[r²SCAN+D4] ZnCd₃S₃Te in P3m1: heat of formation = -0.74 eV/atom
[r2SCAN] Sn₂InCu₁₂ in I4/m: V/N = 13.5 Å³/atom
[r²SCAN+U] BaSrMn2O5 in P4/mmm, at 600 K: phonon thermal conductivity in the a direction inside one 100 nm grain = 3.7 W/mK, lattice thermal conductivity along the b axis within a single 100 nm grain = 3.7 W/mK, grain-interior phonon thermal conductivity parallel to c at 100 nm grain size = 2.0 W/mK
[r²SCAN+rVV10] BiSrO₂Cl in Cmcm, (010) surface plane: surface ionization energy = 6.12 eV
[r2SCAN] In₂AgCa in Cmcm: EFG tensor eigenvalue V_zz for In = 6.16 ×10²¹ V/m², In quadrupolar asymmetry parameter η_Q = 0.84, In NQCC (absolute value) = 115 MHz, In NQR frequency ν_NQR (highest line) = 18.0 MHz
[r²SCAN+rVV10] Pb2TiNbO6 in P4/mmm: heat of formation = -2.43 eV/atom
[MACE-MPA-0 (machine-learned potential)] Fe₄BaO₇ in P6₃/m (remark: not the ground state): V/N = 14.1 Å³/atom; vs lab value: volume 13.27 Å³/atom (diffraction)
[r²SCAN+rVV10] SnSc₂K₂S₆ in C2/m, at 600 K: median mean free path Λ of thermal energy carriers = 11 nm, median group speed of heat-conducting phonon modes = 2.8 km s⁻¹, median relaxation time τ of the heat carriers = 3.4 ps
[r2SCAN] B2 CuPd: 1D u_rms(Pd) at 0 K = 0.038 angstrom, 1D u_rms(Cu) at 0 K = 0.043 angstrom
[r2SCAN] ZnCdO₂ in P4̄m2: maximum phonon frequency = 522 cm-1, first moment of the normalized phonon density of states = 284 cm-1, Debye temperature from the mean phonon frequency = 545 K, maximum phonon gap width Δω_max = 113 cm-1, ZPE = 52.9 meV/atom, isochoric specific heat capacity (298 K) = 0.394 J/(g K)
[r2SCAN] AuPdBa₄ in P4/mmm: d_NN(Ba–Pd) = 3.38 angstrom, d_NN(Ba–Au) = 3.42 angstrom
[r²SCAN shifted to the HSE06 gap] PuLa₂Ca₃N₆ in C2/m: refractive index (589 nm, nearly ⊥ ab plane) = 2.88, refractive index n at 7° from [100] (λ = 589 nm) = 3.30, index of refraction along b at a wavelength of 589 nm = 3.43
[r²SCAN+rVV10] C₈H₈N₆NiS₂ in P2₁/c: K/μ = 1.88, longitudinal sound velocity = 3.82 km s⁻¹, shear wave velocity = 2.13 km s⁻¹, v_m = 2.37 km s⁻¹, Θ_D = 318 K, minimum lattice thermal conductivity κ_min = 0.91 W/mK
[PBE+D3] PtYSb in F4̄3m: heat of formation = -1.21 eV/atom
[r2SCAN] Pt₅CoSc₆ in Cmmm: stiffness coefficient c44 = 58.7 GPa, stiffness coefficient c55 = 59.6 GPa, stiffness coefficient c66 = 42.0 GPa
[r2SCAN] B2 AlCo in Pm3̄m: avg. on-site spring constant k of Co = 200 N/m, avg. on-site spring constant k of Al = 185 N/m
[r2SCAN] IrInScO₆ in P3̄1c: mean Bader effective charge Q_B of Sc = 2.11 e, mean Bader effective charge Q_B of In = 2.05 e, mean Bader effective charge Q_B of Ir = 2.27 e, mean Bader effective charge Q_B of O = -1.07 e
[r²SCAN+rVV10] Ba₃PTe in P2₁/m: stiffness coefficient c11 = 42.7 GPa, stiffness coefficient c12 = 21.1 GPa, stiffness coefficient c13 = 16.8 GPa, stiffness coefficient c22 = 54.3 GPa, stiffness coefficient c23 = 12.4 GPa, stiffness coefficient c33 = 51.0 GPa
[r2SCAN] Lu5Ni2In4 in Pbam: Lu 5d projected DOS at the Fermi level (states/eV per Lu atom) = 0.62, Lu 4f projected DOS at the Fermi level (states/eV per Lu atom) = 0.002, Ni 3d projected DOS at the Fermi level (states/eV per Ni atom) = 0.27, In 5s projected DOS at the Fermi level (states/eV per In atom) = 0.031, In 5p projected DOS at the Fermi level (states/eV per In atom) = 0.33
[r2SCAN] In₈Mg₁₅Ba₆ in Fm3̄m: Ba 5d projected DOS at the Fermi level (states/eV per Ba atom) = 0.76, In 5s projected DOS at the Fermi level (states/eV per In atom) = 0.054, In 5p projected DOS at the Fermi level (states/eV per In atom) = 0.64
[r²SCAN+U+rVV10] CoTl₂Br₄ in P2₁/m: valence-band separation E_v1 − E_v2 within the VBM spin channel = 0.02 eV
[r²SCAN+rVV10] La₅Sb₃Br in P6₃/mcm: d_NN(La–Br) = 3.15 angstrom, d_NN(La–Sb) = 3.29 angstrom, shortest La–La bond length = 3.38 angstrom
[r2SCAN] GaCu₂Ca₂ in Immm: L* = 85, CIELAB red-green coordinate a* = -2, CIELAB yellow-blue coordinate b* = 7, CIE 1976 a,b chroma = 7
[PBEsol] Zr₃HfC₂N₂ in Cmmm: lowest zone-center optical phonon frequency (negative if imaginary) = 126.0 cm-1, electron-phonon mass enhancement parameter λ = 0.438, conduction-electron mean free path at 300 K = 9.591 nm